Compound  Space group  Case  lab value  Functional  Remark  Result
La4TcCl5  C2/m  -  -  r2SCAN+rVV10  -  transport spin polarisation -26 %
tetradymite-type Sb2Te2Se  R-3m  -  band gap = 0.34 eV (296 K, optical transmission)  HSE06  -  calculated E_g (direct) 0.36 eV
LaSeF  P63/mmc  interstitial F  -  r2SCAN with HSE06 band edges  -  acceptor ionization energy (-/0) 0.92 eV; E_CBM - E(-/0) 1.71 eV
galena (PbS)  Fm-3m  neutral sulfur vacancy (VS), under sulfur-rich conditions  -  r2SCAN+rVV10  -  change in net magnetic moment 0.0 μB
CdAs2  I4_122  -  -  the study of doping limits (r2SCAN+rVV10, against HSE06's band edges)  -  p-type Fermi-level pinning energy above the valence-band maximum 0.09 eV; n-type dopability limit below the conduction-band minimum (CBM) -0.43 eV
La4Ge3  I-43d  neutral germanium vacancy (VGe), cell size N_atoms = 28  -  r2SCAN  doubtful  DOS near E_F (about ±0.4 eV) 0.701 states/eV per atom
CsTaTeO6  P312  -  -  r2SCAN  -  m_e* (DOS) 1.0 m_0; conduction band effective density of states N_c at room temperature 2.6e+19 cm^-3; energy offset of the second conduction band from the first 2.49 eV; hole effective mass 4.0 m_0; density-of-states mass m_d* for holes 3.7 m_0; effective valence band density of states (300 K) 1.8e+20 cm^-3
BaSc2Sn2O  P4/mmm  -  -  r2SCAN  -  EFG V_zz (Ba) 1.32 ×10²¹ V/m²; electric field gradient asymmetry η at the barium nucleus 0.00; Ba quadrupolar coupling magnitude 7.51 MHz; highest NQR transition frequency for Ba 3.75 MHz; EFG V_zz (Sc) -1.20 ×10²¹ V/m²; electric field gradient asymmetry η at the scandium nucleus 0.93
monolayer WTe2 stacked on monolayer WSSe  -  -  -  r2SCAN+rVV10  -  interlayer binding energy 17.54 meV Å⁻²; interfacial distance 3.756 Å; interface dipole energy -0.004 eV
orthorhombic PdS2  -  -  -  Meep, on r2SCAN  -  wire-grid polarizer extinction ratio at 365 nm 22.6 dB; wire grid polarizer transmission (365 nm) 67 %
Ba4Mg  Cmme  -  -  r2SCAN  -  EFG V_zz (Mg) 0.40 ×10²¹ V/m²; electric field gradient asymmetry η at the magnesium nucleus 0.08; Mg quadrupolar coupling magnitude 1.93 MHz; highest NQR transition frequency for Mg 0.579 MHz
aragonite-type SrCO3  -  hydrogen in an interstitial position (H_i), at the defect's most favorable μ limit  -  r2SCAN with HSE06 band edges  -  defect formation enthalpy with the Fermi energy at midgap 2.07 eV
Mg2GeSiN4  Pmn21  neutral Si vacancy, Si-rich  -  r2SCAN  ends as another defect, in which one N atom has moved into the empty site  defect formation enthalpy ΔH_f 9.92 eV
Sr2YSbO6  P2_1/c  strontium antisite on the yttrium site (SrY), at the defect's most favorable μ limit  -  r2SCAN with HSE06 band edges  -  defect formation enthalpy with the Fermi energy at midgap -0.17 eV
Sr5Al2Sb6  Pnma  substitutional germanium impurity at the antimony site (GeSb), 8d (0.17, 0.56, 0.17), at the defect's most favourable chemical potentials  -  r2SCAN+rVV10 with HSE06 band edges  further charges may be stable  E_form at the VBM (q = +1) 1.25 eV; E_form at the VBM (q = 0) 0.99 eV; E_form at the VBM (q = -1) 1.22 eV
D0a MoNi3  -  -  -  r2SCAN  -  dimensionless electron–phonon coupling (EPC) strength λ 0.32; Σλ_ν/λ for the three lowest phonon branches (ν = 1–3) 18 %; superconducting T_c 0.00 K; anisotropic superconducting transition temperature 0.00 K; phonon-enhanced Sommerfeld coefficient 10 mJ/(K² mol of formula units); electronic density of states N(E_F) for both spin directions 0.81 per eV per atom
La2Zr2O7  Fd-3m  substitutional nitrogen impurity at the oxygen site (NO), 48f (0.42, 0.12, 0.12)  -  r2SCAN with HSE06 band edges  -  E(2+/3+) - E_VBM 1.75 eV; E_CBM - E(2+/3+) 3.85 eV
amorphous La0.6Zr0.4O1.7 on GaN  -  -  -  dielectric-dependent PBE0  a learned potential made the glass  calculated insulator band gap 5.548 eV
ScBi3Se6  P21/m  -  -  HISS+SOC  -  calculated lowest direct bandgap 0.886 eV
RbTlGe2Cl6  C2/c  -  -  r2SCAN+rVV10  -  calculated E_g (direct) 3.59 eV; bandgap calculated with spin–orbit coupling (SOC) 3.42 eV
MgScO(BO3)  Pnma  -  -  r2SCAN  -  compression modulus 145 GPa
Sr2VMoO6  Pmmm  -  -  r2SCAN+U  -  formation energy -2.78 eV atom⁻¹
GdMn2O5  Pbam  -  -  r2SCAN+U  -  Bader partial charge averaged over Gd sites 2.21 e; Bader partial charge averaged over Mn sites 1.91 e; Bader partial charge averaged over O sites -1.20 e
In2Se5  P2_1/m  -  -  r2SCAN+rVV10  -  shear modulus G 11 GPa; E 27 GPa
K2SrTc2O5F2  I4/mmm  double counting: following, kelvin: 600  -  r2SCAN+DMFT at 600 K with no U on the anions  -  share of the density of states projected onto magnetic ions at the poorer gap edge in dynamical mean-field theory (0 if there is no gap or a wide band sets it) 0.00 %
CaMgAgIn  F-43m  -  -  r2SCAN  -  3d-projected local density of states at the Fermi level per eV per calcium atom 0.62; 4d-projected local density of states at the Fermi level per eV per silver atom 0.068; 5s-projected local density of states at the Fermi level per eV per indium atom 0.025; 5p-projected local density of states at the Fermi level per eV per indium atom 0.85
YPdZn2Al  Imm2  -  -  MACE-MPA-0 (machine-learned potential)  -  minimum optical phonon frequency ω_min at the Γ point (imaginary modes negative) 81.08 1/cm
GeIr2O6  P-31m  -  -  r2SCAN  the magnetic order is undecided  max. atomic moment 0.49 μB; μ_0M_s 0.21 T; spin polarization ratio at the Fermi energy (absolute value) 100 %; E(lowest non-FM order) − E(FM) 1 meV per magnetic atom
SrScPt2Ga  I-4m2  -  -  r2SCAN  -  density of states at the Fermi level 0.56 per eV per atom
Hf2Co3Ni  R-3m  -  -  r2SCAN  -  Co quadrupolar coupling magnitude 24.8 MHz; highest NQR transition frequency for Co 5.20 MHz; EFG V_zz (Ni) -3.89 ×10²¹ V/m²; electric field gradient asymmetry η at the nickel nucleus 0.00; Ni quadrupolar coupling magnitude 15.2 MHz; highest NQR transition frequency for Ni 7.62 MHz
Ba3Ag4Sn2  C2/m  (010)-oriented surface, film thickness 9.6 Å  -  HSE06  doubtful: it includes the strain energy of another functional's geometry  surface formation energy 0.59 J/m^2
Y2RhSb  Amm2  -  -  r2SCAN  -  number of electrons in occupied 5p states per Sb atom 3.8; Sb 5p-band center vs. E_F (occupied states) -2.97 eV